First-principles data

1. C₂₄H₃₂N₂NiO₁₀ in No. 2: r2SCAN+rVV10 hull distance 125 meV/atom, E_coh 4.80 eV/atom, volumetric mass density 1.57 g/cm^3
2. BaCuScTe₂S in No. 63: r2SCAN+rVV10 hole mass along the a-axis 0.24 m_0, hole effective mass along [010] 0.75 m_0, hole effective mass along [001] 1.5 m_0
3. Li₂IrIn in No. 216: r2SCAN meta-GGA average net Bader charge per Li atom 0.85 e, average net Bader charge per Ir atom -1.79 e, average net Bader charge per In atom 0.09 e
4. Sn₆Te₅S in No. 12: r2SCAN+rVV10 elastic modulus c11 87.4 GPa, elastic modulus c12 21.1 GPa, elastic modulus c13 35.5 GPa, elastic modulus c22 84.2 GPa, elastic modulus c23 36.4 GPa, elastic modulus c33 72.3 GPa
5. potassium oxide in No. 62: HSE06+BSE n(589 nm) with excitonic effects 1.978
6. tetraindium triselenide in No. 58: r2SCAN+rVV10 phonon free energy at 50 K 18 meV/atom, phonon free energy at 100 K 11 meV/atom, phonon free energy at 200 K -20 meV/atom, phonon free energy at 298 K -61 meV/atom, phonon free energy at 600 K -234 meV/atom, phonon free energy at 1000 K -522 meV/atom
7. SnV2O7 in Pa-3: r2SCAN + spin-orbit coupling spin-splitting coefficient α for conduction electrons 0.00 eV Å
8. CuAlP₂Se₆ in No. 146, temperature: 600 K: r2SCAN+rVV10 κL along a 1.2 W/(m·K), LTC along the b-axis 1.2 W/(m·K), c-axis lattice thermal conductivity 0.36 W/(m·K)
9. WPt in No. 38: r2SCAN meta-GGA volume per atom 15.3 Å³/atom
10. Li2AuGa in F-43m: r2SCAN meta-GGA volume per atom 14.7 Å³/atom [measured: volume = 14.81 Å³/atom (diffraction)]
11. RbSrZnCl5 in C2/c: r2SCAN+rVV10 me* (DOS) 0.47 m_0, effective conduction band density of states (300 K) 8.1e+18 cm^-3, energy separation to the next conduction band 1.03 eV, mh* 7.7 m_0, hole DOS effective mass 6.3 m_0, NV (300 K) 4e+20 cm^-3
12. CoSnWO6 in Pbcn: r2SCAN+U+rVV10 calculated band gap 2.08 eV
13. BaPdBiO₆ in No. 149: r2SCAN meta-GGA DOS within ~0.2 eV of EF 0.970 states/eV per atom
14. Cu₂CrS₄ in No. 121: HSE06 hybrid DFT calculated Eg (direct) 1.42 eV, calculated electronic band gap Eg with SOC included 1.15 eV
15. Ba₂CuWO₆ in No. 139: r2SCAN meta-GGA average on-site plus induced spin moment μs per Cu 0.94 μB
16. C₁₁H₈BrN₃O in No. 2, pressurized to 1 GPa: r2SCAN+rVV10 (remark: doubtful) reciprocal of the direction-averaged inverse hole effective mass 2.308 m_0